| crystal | symmetry | case | theory | remark | result | expt. |
|---|---|---|---|---|---|---|
| Cs$_2$RbIrO$_6$ | Fm$\bar{3}$m, #225 | - | r2SCAN meta-GGA | - | volume 19 Å³/atom | - |
| Ni2Ga2Si | P3m1 | - | r2SCAN meta-GGA | - | volume 13 Å³/atom | - |
| Na$_2$MgTiS$_4$ | I$\bar{4}$, #82 | - | DD-r²SCANH | - | calculated band gap 4.4 eV | - |
| Mg$_2$Be$_3$Si | P6$_3$/mmc, #194 | - | r2SCAN meta-GGA | - | net magnetic moment 0.0 μB/atom | - |
| CdTe with Na impurities at 10^19.9 cm⁻³, grown at 1000 °C under conditions corresponding to 1 on a scale from anion-poor (0) to anion-rich (1) | - | - | VASP (PBEsol) | - | log10 of the holes per cm³ 19.52; log10 of the compensating charge per cm³ 19.09 | - |
| Na5Li(O2)3 | R3m | - | HSE06 hybrid DFT | - | calculated least direct gap 3.42 eV | - |
| α-Ti | P63/mmc | at 1.5 GPa | GGA-PBEsol | - | change in volume -1.219 % | - |
| hexagonal La2O3 | P-3m1 | at 8 GPa | GW (G0W0 from PBE) | - | calculated smallest direct gap 5.625 eV | La2O3 (C-form, Ia-3): optical gap 5.6 eV (film, onset of strong absorption, UV absorption edge) |
| BiScTe$_3$ | C2/m, #12 | - | r²SCAN+rVV10 | - | static dielectric constant 26 | - |
| UNpF9 | P422 | - | r2SCAN meta-GGA | - | formation energy -3.8 eV/atom | - |
| VC | P6$_3$/mmc, #194 | - | GGA-PBE | - | net magnetic moment 0.0 μB/atom | - |
| SrCuNiAs$_2$ | I$\bar{4}$m2, #119 | - | GGA-PBEsol | - | lowest optical phonon at the zone centre (negative if imaginary) 25.67 cm⁻¹ | - |
| K$_4$CuO$_4$ | C2/m, #12 | - | r2SCAN meta-GGA | - | largest atomic moment 0.23 μB; magnetisation 0.07 T; lead of parallel spins over the best other order 0.0 meV per magnetic atom | - |
| Gd2Pd5S8 | P-4m2 | - | r2SCAN meta-GGA | - | largest atomic moment 6.97 μB; magnetisation 0.00 T; lead of parallel spins over the best other order -2 meV per magnetic atom | - |
| MoVN2 | P-6m2 | - | GGA-PBEsol | - | formation energy -0.8 eV/atom | - |
| ScOs2 | P63/mmc | - | r2SCAN meta-GGA | - | density 14.26 g/cm³; cohesive energy 7.18 eV/atom; states at Fermi level 0.88 per eV per atom | - |
| ordered W$_{0.5}$Mo$_{0.5}$Si$_2$(101) | P4/mmm, #123 | 11.9 Å slab | GGA-PBEsol | - | mean distance to the nearest neighbour 2.553 Å; distance between the film's outermost nuclei 10.61 Å; shortest distance between two atoms 2.515 Å | - |
| Y$_4$NiZn$_3$ | Im$\bar{3}$m, #229 | - | r²SCAN, for the best-conducting or the mean polarisation | - | energy of the lowest plasmon for the best-conducting or the mean polarisation 12.98 eV | - |
| alpha-SrTa$_2$O$_6$ | - | - | r2SCAN meta-GGA | - | static dielectric constant 46 | SrTa2O6 (phase not stated): static permittivity 110 |
| HfPt6Sn | Fm-3m | - | GGA-PBE | - | formation energy -0.7 eV/atom | - |
| tetragonal BaO2 | I4/mmm | - | PBEsol, of the electrons alone, at long wavelengths | - | refractive index 1.917; birefringence 0.067 | refractive index 1.85 (at 589 nm, greatest principal value) |
| ScTaO4 | I-4m2 | - | GGA-PBEsol | - | elastic constant C13 123.9 GPa; elastic constant C33 188.9 GPa; elastic constant C44 32.69 GPa; Poisson's ratio (Hill average) 0.358; longitudinal speed of sound in a polycrystal 6.411 km/s; transverse speed of sound in a polycrystal 3.016 km/s | - |
| Ca$_2$Mn$_6$P$_5$ | I4/mmm, #139 | - | GGA-PBE | - | volume 15 Å³/atom | - |
| calcite-type FeBO$_3$ | - | - | r2SCAN meta-GGA | - | largest atomic moment 3.94 μB; magnetisation 0.00 T; lead of parallel spins over the best other order -164.6 meV per magnetic atom | ordered moment 4.7 μB (for Fe, 77 K), saturation magnetisation 0.0115 T (300 K, weak net magnetisation of antiferromagnet) |
| ordered Sc$_{0.5}$Al$_{0.5}$N | P4/mmm, #123 | Sc$_{\mathrm{Al}}^{×}$, supercell size: 32 atoms | GGA-PBEsol | - | calculated widest gap near the Fermi level 0.448 eV; calculated gap between filled and empty levels 0.448 eV | - |
| ordered HfNiSn$_{0.5}$Ge$_{0.5}$ | P$\bar{4}$m2, #115 | - | GGA-PBEsol | - | shear modulus (Hill average) 86.90 GPa; Young's modulus (Hill average) 218.1 GPa; highest zone-centre vibration of the computed cell 260.3 cm⁻¹; energy of mixing from HfNiSn and HfNiGe in the F-43m structure 26.03 meV/atom; Poisson's ratio (Hill average) 0.255; longitudinal speed of sound in a polycrystal 4.970 km/s | - |
| ordered ZnS$_{0.5}$Te$_{0.5}$ | R3m, #160 | -1% uniaxial strain parallel to [0001] | PBE+U | - | mean electron effective mass 0.14 m_e | - |
| LiMgPdSn | F$\bar{4}$3m, #216 | - | PET-OMAD-S (machine-learned potential) | - | volume 17 Å³/atom | volume 16.54 Å³/atom (diffraction) |
| Ti3HgB2F2 | P3m1 | - | r²SCAN+rVV10 | the magnetic order is undecided | net magnetic moment 0.2 μB/atom | - |
| NaI | P63/mmc | - | r²SCAN+rVV10 | - | density 3.80 g/cm³; energy above competing phases 13 meV/atom; cohesive energy 2.75 eV/atom | NaI (Fm-3m): density 3.67 g/cm³ (undoped), cohesive energy 120.8 kcal/mol (298 K) |
| IrICl$_2$ | C2/m, #12 | - | r2SCAN meta-GGA | - | electronic permittivity 5.45 | - |
| GdNi3IrB | Cmmm | - | r2SCAN meta-GGA | - | largest atomic moment 7.06 μB; magnetisation 1.02 T; size of the spin polarisation at Fermi level 22 %; lead of parallel spins over the best other order 6 meV per magnetic atom | - |